{"formula": "ordered Ta0.5Nb0.5", "sg": "Pm-3m", "xc": "PET-OMAD-S (machine-learned potential)", "bulk modulus B0 [GPa]": 160}
{"formula": "ordered AcMg0.5Zn1.5Ge2", "sg": "P-4m2", "xc": "r2SCAN+rVV10", "bulk modulus B0 [GPa]": 73}
{"formula": "ordered Mg0.5Zn0.5O", "sg": "R-3m", "case": "+3% biaxial strain in the (0001) plane", "xc": "PBEsol", "bulk modulus B0 [GPa]": 144}
{"formula": "LiLuS2", "sg": "R-3m", "xc": "r2SCAN", "bulk modulus B0 [GPa]": 54}
{"formula": "Cr2TiO6", "sg": "P42/mnm", "xc": "PBE", "bulk modulus B0 [GPa]": 222}
{"formula": "ordered Cd0.75Hg0.25S", "sg": "Cm", "xc": "PET-OMAD-S (machine-learned potential)", "bulk modulus B0 [GPa]": 60}
{"formula": "ordered Mg0.5Cd0.5S", "sg": "P3m1", "xc": "PET-OMAD-S (machine-learned potential)", "bulk modulus B0 [GPa]": 57}
{"formula": "Li2CdGe", "sg": "F-43m", "xc": "r2SCAN", "bulk modulus B0 [GPa]": 49}
{"formula": "NbTa2CN2", "sg": "P-6m2", "xc": "PET-OMat-S (machine-learned potential)", "bulk modulus B0 [GPa]": 312}
{"formula": "Mg4Rh3Au", "sg": "Im-3m", "xc": "PBEsol", "bulk modulus B0 [GPa]": 122}
{"formula": "tiemannite (mercury selenide)", "xc": "PBEsol", "bulk modulus B0 [GPa]": 52, "experimental value": "bulk modulus = 50 GPa"}
{"formula": "IrCuAl", "sg": "F-43m", "xc": "PET-OMAD-S (machine-learned potential)", "bulk modulus B0 [GPa]": 171}
{"formula": "NaInO2 (sodium indate)", "sg": "R-3m", "xc": "PET-OMAD-S (machine-learned potential)", "bulk modulus B0 [GPa]": 93}
{"formula": "Ti3Pt", "sg": "Pm-3n", "xc": "PET-OMAD-S (machine-learned potential)", "bulk modulus B0 [GPa]": 151}
{"formula": "CaCSe3", "sg": "R-3c", "xc": "MACE-MPA-0 (machine-learned potential)", "remark": "doubtful: it relaxed to a cell whose proportions differ from the given one's by over 8%", "bulk modulus B0 [GPa]": 26}
{"formula": "CoO(OH) (cobalt oxide hydroxide)", "sg": "Pmn21", "case": "no spin", "xc": "r2SCAN", "bulk modulus B0 [GPa]": 229}
{"formula": "NiB", "sg": "Pnma", "xc": "PET-OMAD-S (machine-learned potential)", "bulk modulus B0 [GPa]": 271}
{"formula": "LaMo4N5", "sg": "P4/mmm", "case": "no spin", "xc": "r2SCAN", "bulk modulus B0 [GPa]": 245}
{"formula": "K3CeF6", "sg": "P21/c", "xc": "r2SCAN+U", "bulk modulus B0 [GPa]": 31}
{"formula": "wurtzite ZnO", "sg": "P63mc", "xc": "PBE", "bulk modulus B0 [GPa]": 129, "experimental value": "bulk modulus = 139 GPa (wurtzite, low-temperature limit)"}
{"formula": "GdMn2", "sg": "Fd-3m", "xc": "r2SCAN+rVV10", "bulk modulus B0 [GPa]": 54}
{"formula": "ZrTaAl2", "sg": "P4/mmm", "xc": "r2SCAN", "bulk modulus B0 [GPa]": 136}
{"formula": "LiGaS2 (lithium thiogallate)", "sg": "I-42d", "xc": "PBEsol", "bulk modulus B0 [GPa]": 47}
{"formula": "orthorhombic calcium metaplumbate", "xc": "r2SCAN", "bulk modulus B0 [GPa]": 130}